r2SCAN+rVV10 gives rhombohedral graphite (C) a ρ(300 K) of 2.25 g/cm3, a static bulk modulus B_0 of 38 GPa, a K(T = 0 K) of 36 GPa, a K(T = 300 K) of 34 GPa, an isobaric heat capacity at 300 K of 8.5 J/(mol K) and a mass-specific heat capacity at 300 K of 0.708 J/(g K). Experiment gives C (diamond, Fd-3m) a bulk modulus of 442 GPa. Experiment gives C (phase not stated) a density of 2.25 g/cm³ (black form) and a heat capacity of 8.52 J/(mol K) (298 K).
r²SCAN predicts that CuHoGe (P6₃/mmc) has a ΔE_hull of 0.0 meV per atom, a total DOS at the Fermi energy of 0.27 per eV per atom, a band value of the electronic specific heat coefficient of 1.89 mJ/(mol K²) and a mass per unit volume of 8.92 g/cm3.
GGA-PBEsol gives hcp Pb (P6₃/mmc) (relaxed from hcp) an entropy at 298.15 K of 63.28 J/(mol K). When Pb (cubic, Fm-3m) is measured, the standard entropy is 64.81 J/(mol K) (298 K).
PBEsol+DMFT gives rock-salt NbC an electronic specific heat coefficient of 1.850 mJ/(mol K²). As measured, NbC (Fm-3m) has a Sommerfeld coefficient of 3 mJ/(mol K²) (from the normal state's heat capacity, on a pressed powder).
r²SCAN gives Pt₃PdNi₇ (P1) a ΔE_hull of 34 meV per atom, an E_coh of 4.94 eV per atom, a total DOS at the Fermi energy of 1.10 per eV per atom, a band value of the electronic specific heat coefficient of 28.5 mJ/(mol K²), a mass per unit volume of 13.37 g/cm3 and a spin-orbit-corrected formation energy per atom of -0.054 eV per atom.
r²SCAN gives AlZn₂AgLa₄ (R3̄m) a ΔE_hull of 32 meV per atom, an E_coh of 3.46 eV per atom, a total DOS at the Fermi energy of 0.99 per eV per atom, a band value of the electronic specific heat coefficient of 18.64 mJ/(mol K²) and a mass per unit volume of 6.27 g/cm3.
GGA-PBEsol predicts that Al₂Pd (Fm3̄m) has a mean linear expansion coefficient α at 300 K of 9.477 ppm/°C, a thermodynamic Grüneisen parameter γ_th at 300 K of 1.525, a constant-pressure heat capacity at 300 K of 69.99 J/(mol K) and an entropy at 298.15 K of 86.07 J/(mol K).
r²SCAN gives Rh₃Nb₂Mg (P4/mmm) a ΔE_hull of 43 meV per atom, an E_coh of 5.63 eV per atom, a total DOS at the Fermi energy of 0.81 per eV per atom, a band value of the electronic specific heat coefficient of 11.52 mJ/(mol K²) and a mass per unit volume of 9.30 g/cm3.
r2SCAN, harmonic, at constant volume predicts that Sn₃ZrO₈ (Pmmm) has a harmonic heat capacity C_V at 298 K (r2SCAN) of 224 J/(mol K).
r²SCAN gives ZnGe₁₃Si₁₇P (P1) a ΔE_hull of 50 meV per atom, an E_coh of 4.18 eV per atom, a total DOS at the Fermi energy of 0.15 per eV per atom, a band value of the electronic specific heat coefficient of 11.2 mJ/(mol K²) and a mass per unit volume of 3.73 g/cm3.
PBEsol, harmonic predicts that OsTeSe (P2₁3) (element: Te) has a ratio of upper to lower edge frequency of the lowest phonon band gap (PBEsol, 1 if no gap) of 1.12, a harmonic ZPVE at the GGA-PBEsol level of 32.9 meV per atom, a PBEsol vibrational entropy S_vib at 298 K of 93.3 J/(mol K), an average Te vibrational frequency (PBEsol) of 171 cm⁻¹, a PBEsol average force constant of tellurium of 239 N/m and a Te RMS thermal displacement per Cartesian direction at 0 K from PBEsol of 0.0296 Å.
r²SCAN gives CuPtMgY (F4̄3m) a ΔE_hull of 116 meV per atom, an E_coh of 4.50 eV per atom, a total DOS at the Fermi energy of 0.58 per eV per atom, a band value of the electronic specific heat coefficient of 5.52 mJ/(mol K²), a mass per unit volume of 8.37 g/cm3 and a spin-orbit-corrected formation energy per atom of -0.634 eV per atom.
r²SCAN predicts that CsCl-type ZnZr has a ΔE_hull of 0.0 meV per atom, an E_coh of 3.90 eV per atom, a total DOS at the Fermi energy of 0.16 per eV per atom, a band value of the electronic specific heat coefficient of 0.74 mJ/(mol K²) and a mass per unit volume of 7.09 g/cm3.
r2SCAN+rVV10 gives non-crystalline Ti₀.₅₁Nb₀.₃₉Si₀.₁O₂.₁₉ (remark: a learned potential made the glass) a vibrational entropy at 300 K of 2.14 k_B per atom and a ZPE of 76.4 meV per atom.
r²SCAN gives Ga₃Co₄Ta (I4/mmm) a ΔE_hull of 15 meV per atom, an E_coh of 4.69 eV per atom, a total DOS at the Fermi energy of 0.27 per eV per atom, a band value of the electronic specific heat coefficient of 5.12 mJ/(mol K²), a mass per unit volume of 10.56 g/cm3 and a spin-orbit-corrected formation energy per atom of -0.266 eV per atom.
r²SCAN predicts that PtLa₂CaO₆ (P2₁/c) has a vibrational entropy at 50 K of 18 J/(mol K), a vibrational entropy at 100 K of 63 J/(mol K), a vibrational entropy at 200 K of 154 J/(mol K), a vibrational entropy at 298 K of 228 J/(mol K), a vibrational entropy at 600 K of 383 J/(mol K) and a vibrational entropy at 1000 K of 505 J/(mol K).
r2SCAN+rVV10 gives ordered YTe₀.₅Se₀.₃₇₅S₀.₁₂₅ (R3̄m) a ΔE_hull of 39 meV per atom, an E_coh of 5.34 eV per atom, a total DOS at the Fermi energy of 0.32 per eV per atom, a band value of the electronic specific heat coefficient of 1.50 mJ/(mol K²), a mass per unit volume of 5.96 g/cm3 and a spin-orbit-corrected formation energy per atom of -1.838 eV per atom.
r2SCAN, quasi-harmonic to first order, at constant pressure, with the electrons' part, if any predicts that ThRh5As2 (Immm) has a r2SCAN-calculated heat capacity Cp at 300 K of 195.2 J/(mol K).
PBEsol+DMFT predicts that Pb₂Ti₆O (P3̄m1) has an electronic specific heat coefficient of 31.320 mJ/(mol K²).
PBEsol+DMFT predicts that CoPtAl6 (R3m) has an electronic specific heat coefficient of 17.104 mJ/(mol K²).
PBEsol+DMFT gives Al₃Ru (Cmcm) an electronic specific heat coefficient of 4.564 mJ/(mol K²).
PET-OMAD-S (machine-learned potential) predicts that CdB₂GeO₆ (R3̄) has a lowest zone-center optical phonon frequency (negative if imaginary) of 134.9 cm⁻¹, a mean linear expansion coefficient α at 300 K of 5.908 ppm/°C, a thermodynamic Grüneisen parameter γ_th at 300 K of 0.942, a constant-pressure heat capacity at 300 K of 158.8 J/(mol K) and an entropy at 298.15 K of 148.8 J/(mol K).
PBEsol+DMFT predicts that GaNi₂Pt (P4/mmm) has an electronic specific heat coefficient of 22.524 mJ/(mol K²).
r²SCAN predicts that ZrCe₂Li₃S₆ (C2/m) has a ΔE_hull of 68 meV per atom, an E_coh of 4.92 eV per atom, a total DOS at the Fermi energy of 0.40 per eV per atom, a band value of the electronic specific heat coefficient of 11.3 mJ/(mol K²) and a mass per unit volume of 3.86 g/cm3.
r²SCAN predicts that GaIn₈Mg₂ (P4/mmm) has an E_coh of 2.34 eV per atom, a total DOS at the Fermi energy of 0.38 per eV per atom, a band value of the electronic specific heat coefficient of 9.8 mJ/(mol K²) and a mass per unit volume of 6.36 g/cm3.
r2SCAN+U gives Cr₄CoMgO₈ (F4̄3m) a vibrational entropy at 50 K of 6 J/(mol K), a vibrational entropy at 100 K of 31 J/(mol K), a vibrational entropy at 200 K of 113 J/(mol K), a vibrational entropy at 298 K of 200 J/(mol K), a vibrational entropy at 600 K of 403 J/(mol K) and a vibrational entropy at 1000 K of 571 J/(mol K).
PBEsol+DMFT gives VRe (Imma) an electronic specific heat coefficient of 2.708 mJ/(mol K²).
r²SCAN gives Pd14Te (P-1) a ΔE_hull of 15 meV per atom, an E_coh of 4.05 eV per atom, a total DOS at the Fermi energy of 1.15 per eV per atom, a band value of the electronic specific heat coefficient of 40.8 mJ/(mol K²), a mass per unit volume of 11.62 g/cm3 and a spin-orbit-corrected formation energy per atom of -0.066 eV per atom.
r²SCAN gives Al₂Ag₄Ca₃ (C2/m) a ΔE_hull of 37 meV per atom, an E_coh of 3.06 eV per atom, a total DOS at the Fermi energy of 0.51 per eV per atom, a band value of the electronic specific heat coefficient of 10.89 mJ/(mol K²) and a mass per unit volume of 4.86 g/cm3.
PBEsol+DMFT predicts that ZnNiRhV (P4mm) has an electronic specific heat coefficient of 11.816 mJ/(mol K²).
r²SCAN predicts that Y12Co6Au (Im-3) has a ΔE_hull of 52 meV per atom, an E_coh of 4.41 eV per atom, a total DOS at the Fermi energy of 0.84 per eV per atom, a band value of the electronic specific heat coefficient of 37.4 mJ/(mol K²), a mass per unit volume of 5.96 g/cm3 and a spin-orbit-corrected formation energy per atom of -0.138 eV per atom.
a learned potential, harmonic, at constant volume, without any electrons' part, on a structure that the potential relaxed and DFT didn't predicts that GeSb2O5 (Cmc21) has a lattice specific heat C_v at 298 K (harmonic phonons, ML potential) of 152.8 J/(mol K).